DFT (r2SCAN) gives Mg3Ga4Al2 in C2/m, #12 (remark: metallic, and in good metals electrons carry most of the heat) a bulk over shear modulus of 2.52, a longitudinal sound speed of 4.83 km/s, a transverse sound speed of 2.46 km/s, a mean sound speed of 2.75 km/s, a Debye temperature of 305 K and a minimum lattice thermal conductivity of 0.75 W/(m K).
DFT (r2SCAN) gives CaTiC in Cmcm, #63 a volume of 22 Å³/atom.
r2SCAN+rVV10 gives orthorhombic GeS in Pnma (+1.6% uniaxial strain along [001]) a volume of 21 Å³/atom. Experiment gives unstrained GeS (Pnma) a volume of 20.48 Å³/atom (diffraction).
DFT (PBEsol) gives the Hg_Ga defect (8-fold site) in Zr5Ga4 in P6_3/mcm, #193 (1 in 16) a density of states within about 0.4 eV of the Fermi level of 0.889 states/eV per atom.
DFT (r2SCAN) predicts that ScHfAu4 in P4/mmm, #123 has a quadrupole coupling size (Hf) of 681 MHz and a highest NQR line (Hf) of 146 MHz.
DFT (r2SCAN) gives a ZnHfO3(10-14) slab in R3c, #161 (remark: may be polar) a surface energy of 1.8 J/m2.
r2SCAN+U predicts that Nb9WO25 in C2, #5 has a bulk modulus of 162 GPa.
r2SCAN+rVV10 gives the cubic CuBr(110)/orthorhombic Ca3SiO(100) interface a work of separation of 1.74 J/m², a shortest distance across of 2.18 Å and an interface dipole of 2.70 eV.
r2SCAN+rVV10 predicts that LaInSn2Cl8 in P-1, #2 has an energy above hull of 98 meV/atom, a cohesive energy of 3.68 eV/atom, a density of 3.47 g/cm³ and a formation energy with spin-orbit coupling of -1.645 eV/atom.
DFT (r2SCAN) predicts that Sr3CrN4 in Pbca, #61 has a bulk modulus of 72 GPa.
GAM predicts that the Lu_Ca defect (12-fold site) in Ca3Au2Zn2Sb4 in P-3m1, #164 (1 in 9) (remark: doubtful: it includes the strain energy of another functional's geometry) has a substitution energy of 1.2 eV.
DFT (r2SCAN) gives Ba5Mg4Ga in P4/mmm, #123 a colour CIELAB (L*) of 79, a colour CIELAB (a*) of -3, a colour CIELAB (b*) of 3 and a colour CIELAB (C*) of 4.
DFT (r2SCAN) predicts that TiVRh in Cmmm, #65 has a field gradient Vzz (Ti) of -0.49 ×10²¹ V/m², a field gradient's asymmetry (Ti) of 0.50, a quadrupole coupling size (Ti) of 2.94 MHz, a highest NQR line (Ti) of 0.613 MHz, a field gradient Vzz (Rh) of 5.86 ×10²¹ V/m² and a field gradient's asymmetry (Rh) of 0.95.
r2SCAN shifted to the HSE06 gap predicts that TbEr(PO4)2 in I-4m2 (remark: 4f levels left out) has an onset of direct absorption at 1 per μm of 8.17 eV, a theoretical onset above band gap of 0.15 eV, an onset of direct absorption at 10 per μm of 8.35 eV, a direct absorption at 589 nm of 0.00 per μm and an efficiency of an ideal solar cell 0.5 μm thick by direct absorption of 0.0 %.
r2SCAN+rVV10 gives C20H20F6PS12 in P1 a colour CIELAB (L*) of 42, a colour CIELAB (a*) of -2, a colour CIELAB (b*) of -5 and a colour CIELAB (C*) of 5.
r2SCAN with HSE06 band edges predicts that S vacancy in BaCuScS3 in Cmcm (site 8f at 0 0.37 0.55) (remark: further charges may be stable) has a transition level above valence band (+2/+1) of 1.14 eV, a transition level below conduction band (+2/+1) of 0.64 eV, a transition level above valence band (+1/0) of 1.33 eV and a transition level below conduction band (+1/0) of 0.44 eV.
DFT (r2SCAN) predicts that L10 CoNi has a reflectance (450 nm) of 63 %, a reflectance (550 nm) of 63 %, a reflectance (633 nm) of 64 % and a reflectance (650 nm) of 65 %.
r2SCAN shifted to the HSE06 gap gives PrEr3S6 in P2_1/m, #11 a refractive index at long wavelengths of 2.49, an electronic permittivity of 6.22, a refractive index at 589 nm of 2.67, a birefringence at long wavelengths of 0.024, a birefringence at 589 nm of 0.035 and an onset of direct absorption at 1 per μm of 2.46 eV.
r2SCAN+rVV10 predicts that the 57Fe Mössbauer spectrum of (O2)FeF6 in P-1, #2 has an isomer shift against α-iron (Fe) of -0.46 mm/s, a quadrupole splitting (Fe) of -0.39 mm/s, a field gradient Vzz (Fe) of -2.31 ×10²¹ V/m² and a spin moment in atomic sphere (Fe) of 2.28 μB.
DFT (r2SCAN) predicts that La(SeO3)F in P21/c has a density of 5.19 g/cm³, an energy above competing phases of 4 meV/atom and a cohesive energy of 5.23 eV/atom.
r2SCAN+U gives CaCoTe2O8 in Cmmm, #65 a Curie Weiss temperature of -17 K.
r2SCAN+rVV10 predicts that AuTe2Cl in Cmcm has an elastic constant (C11) of 120 GPa, an elastic constant (C12) of 15.7 GPa, an elastic constant (C13) of 48.4 GPa, an elastic constant (C22) of 57.6 GPa, an elastic constant (C23) of 23.6 GPa and an elastic constant (C33) of 69.3 GPa.
hybrid DFT (HSE06) gives a Cs3Zr7BCl20(10-11) slab in R-3c, #167 (terminated by Cl (out of ZrCl3) over 2 Cl (out of ZrCl4), ZrCl (out of ZrCl3), Cl, Zr, Cl, 2 Cl and Zr, from the bulk band edges) a surface electron affinity of 3.4 eV.
DFT (r2SCAN) predicts that Y4CoSe3 in P2/c has an electron mass (at 12° from [101]) of 0.71 m_e, an electron mass (at 10° from [10−1]) of 0.90 m_e and an electron mass (along b) of 1.1 m_e.